When F vacancy in Sr3B6O11F2 (space group P21) (site 2a at 0.34 0.44 0.9) is calculated with r2SCAN with HSE06 band edges (remark: further charges may be stable), the number of unpaired electrons in the +1 charge state is 0.00, the number of unpaired electrons in the 0 charge state is 1 and the number of unpaired electrons in the -1 charge state is 0.00. We ran r2SCAN+U on KCo(CO3)(PO4) (space group P-1) and found that its formation enthalpy is -1.8 eV/atom. We ran r2SCAN+rVV10 on the 2D heterostructure BiTeBr/PtSSe and found that its binding energy per unit area is 11.6 meV/Å², its d_int is 3.46 Å and its interlayer dipole step is 0.00464 eV. When Sr2FeAl3O8 (space group P21) is calculated with r2SCAN+U, the formation enthalpy is -3.1 eV/atom. We ran r²SCAN on Cu2In2SeS3 (space group C2) (at 300 K) and found that its cubic anharmonic force as a percentage of the harmonic force at classical thermal displacements is 23, its 4ph percentage of the scattering rate of heat-carrying modes is 17 and its 100 × κ_C/(κ_P + κ_C) is 2. When Ir-193 Mossbauer data on CeIrSn (space group P-62m) is calculated with r²SCAN, the ⟨δ⟩ relative to Ir metal is 0.87 mm/s. We ran r2SCAN+rVV10 with HSE06 band edges on the Cr(110) (Im-3m)/IrP3(110) (Im-3) interface (remark: this method failed a lab check: a barrier's change between two metals on one substrate) and found that its barrier height Φ_Bn is 0.88 eV and its barrier height Φ_Bp is -0.19 eV. When the Sc3AuO6(100) surface (space group P-1) (9.6 Å slab) is calculated with HSE, the surface energy σ is 1.4 J/m². When N replacing O in Ca2(Se2O5)(SeO3) (space group P-1) (Wyck. 2i, x/a = 0.25, y/b = 0.07, z/c = 0.96) is calculated with HSE, the (3+/2+) level relative to the valence band maximum is 0.57 eV, the (3+/2+) level's depth below the conduction band minimum is 4.35 eV, the (2+/+) level relative to the valence band maximum is 1.14 eV, the (2+/+) level's depth below the conduction band minimum is 3.78 eV, the (+/-) level relative to the valence band maximum is 2.10 eV and the (+/-) level's depth below the conduction band minimum is 2.82 eV. When T′-Nd2CuO4 (space group I4/mmm) is calculated with r2SCAN+D3 (remark: the highest of several in any direction; with HSE06's ε∞), the zone-center LO phonon frequency is 629 1/cm. We ran HSE06+BSE on SiO2 (silicon(IV) oxide) (space group I41/amd) and found that its E_b (lowest direct exciton) is 0.718 eV and its real part of the complex refractive index at 589 nm with excitonic effects is 1.750. Experiment gives SiO2 (amorphous) a refractive index of 1.46 (infrared). Experiment gives SiO2 (α-quartz, P3121) an exciton binding energy of 0.6 eV (single crystal, approximate, absorption edge minus first exciton peak). We ran GGA-PBEsol on Ga3BAs4 (space group P-4m2) (same cell size and shape as Ga3BP4) and found that its lowest zone-centre optic mode frequency (negative when imaginary) is 34.59 1/cm. When PtCoNi14 (space group Amm2) is calculated with EAM (force field), the bulk elastic modulus is 177 GPa. When K2ScInI6 (space group R3) is calculated with r2SCAN+rVV10, the theoretical electronic band gap is 1.9 eV. We ran r2SCAN + SOC on holes in Na5ReO6 (space group C2/m) (remark: The holes are so heavy that they may hop rather than move in bands, which the calculation assumes) and found that its Seebeck coefficient (1e+18 cm⁻³ doping, 900 K) is 936 μV K⁻¹, its Seebeck coefficient (1e+19 cm⁻³ doping, 900 K) is 738 μV K⁻¹, its Seebeck coefficient (1e+20 cm⁻³ doping, 900 K) is 539 μV K⁻¹ and its Seebeck coefficient (1e+21 cm⁻³ doping, 900 K) is 340 μV K⁻¹. We ran r2SCAN+rVV10 with HSE06 band edges on Ho replacing Ag in AgZnGaTe3 (space group Cm) (remark: further charges may be stable; 4f levels left out) and found that its (2+/0) level relative to the valence band maximum is 0.72 eV and its (2+/0) level's depth below the conduction band minimum is 0.26 eV. When perovskite potassium trifluoromagnesate (space group Pm-3m) ([001]–[110] shear strain: +2.25%) is calculated with r²SCAN (remark: without LO-TO splitting), the highest optical phonon frequency at Γ is 488 1/cm. Measurements on KMgF3 (Pm-3m) find a highest zone-centre phonon of 457 cm⁻¹ (at room temperature, by far-infrared reflectivity, on a single crystal). We ran r2SCAN+U on Ag2MnTeO6 (space group R3) and found that its crystal density is 6.44 g/cm³. When Sc6InGa2 (space group Immm) is calculated with r²SCAN (remark: metallic, and in good metals electrons carry most of the heat), the ratio of bulk to shear moduli (K/G) is 1.49, the speed of sound (longitudinal) is 5.59 km/s, the shear sound velocity is 3.33 km/s, the average speed of sound is 3.68 km/s, the θ_Debye is 390 K and the minimum lattice contribution to the thermal conductivity is 0.86 W/(m K). We ran r²SCAN on a statistically disordered mixed crystal of Al3.5Fe0.5C3 (space group R-3m) and found that its mean first-shell distance R for Al–C pairs is 2.05 Å and its mean first-shell distance R for Fe–C pairs is 2.07 Å. When cubic Laves phase NbCr2 (uniaxial strain ε = +2% along [110]) is calculated with SevenNet-0 (machine-learned potential), the atomic volume is 14 Å³ per atom. Experimentally, unstrained NbCr2 (Fd-3m) has a volume of 14.13 Å³/atom (diffraction). When Y7Ni22 (space group Fm-3m) is calculated with r²SCAN, the formation enthalpy is -0.3 eV/atom. We ran HSE on Ba3(BO3)P (space group P63/mmc) and found that its κ_ph at room temperature along the most thermally conductive direction, from the BTE at the HSE06 level is 1.58 W/(m K). When Ga4SnSb2Te (space group I-42m) is calculated with r2SCAN + SOC (remark: The undoped crystal's own electrons and holes change the coefficient by 10 μV/K or more up to 10¹⁸ per cm³ at 600 K and up to 10¹⁹ at 900 K, and the second set's often at heavier doping and lower temperature too. Those values, of which some even have their sign reversed, hang on the gap, and on giving electrons and holes the same relaxation time. r2SCAN usually makes a gap too narrow. HSE06 gives these bands a gap of 0.63 eV), the undoped Seebeck coefficient at room temperature is -354 μV K⁻¹, the undoped Seebeck coefficient at 600 K is -213 μV K⁻¹ and the undoped Seebeck coefficient at 900 K is -185 μV K⁻¹. When SrCaAgTe3 (space group Cmcm) is calculated with r2SCAN+rVV10, the theoretical electronic band gap is 0.0 eV. We ran HSE06 + SOC on Cu2ZnIn2S5 (space group Cm) and found that its largest principal value of the undoped σ/τ tensor at 600 K is 7.4e-05 ×10¹⁸ per Ω m s, its largest principal value of the undoped σ/τ tensor at 900 K is 0.0053 ×10¹⁸ per Ω m s, its undoped conductivity-to-relaxation-time ratio in the second most conductive principal direction at 600 K is 5.7e-05 ×10¹⁸ per Ω m s, its undoped conductivity-to-relaxation-time ratio in the second most conductive principal direction at 900 K is 0.0042 ×10¹⁸ per Ω m s, its intrinsic conductivity per relaxation time σ/τ at 600 K along the least conductive axis is 4.5e-05 ×10¹⁸ per Ω m s and its intrinsic conductivity per relaxation time σ/τ at 900 K along the least conductive axis is 0.0034 ×10¹⁸ per Ω m s. When Mn3FeIr2 (space group P1) is calculated with r²SCAN, the theoretical electronic band gap is 0.0 eV. When Ba2AlGe (space group P21/m) is calculated with r²SCAN, the C11 is 44.7 GPa, the C12 is 12.8 GPa, the C13 is 18.0 GPa, the C22 is 66.0 GPa, the C23 is 15.1 GPa and the C33 is 54.2 GPa. We ran r2SCAN+rVV10 on InAlSnO5 (space group P21/c) and found that its theoretical min. direct gap is 2.19 eV. We ran r2SCAN+rVV10 with HSE06 band edges on the La vacancy in La3CuGeSe7 (space group P63) (remark: further charges may be stable) and found that its number of unpaired electrons in the +1 charge state is 0.00, its number of unpaired electrons in the -2 charge state is 1 and its number of unpaired electrons in the -3 charge state is 0.00. We ran GGA-PBEsol on YIn (space group Cmcm) and found that its lowest zone-centre optic mode frequency (negative when imaginary) is 68.27 1/cm. When ZnGa2O4 (zinc gallium oxide) (space group Imma) is calculated with r2SCAN + SOC, the hole-band spin splitting is 0.00 meV, the spin-splitting parameter α of the valence band is 0.00 eV Å, the spin splitting of the conduction band is 0.00 meV and the CB spin-splitting coefficient α is 0.00 eV Å.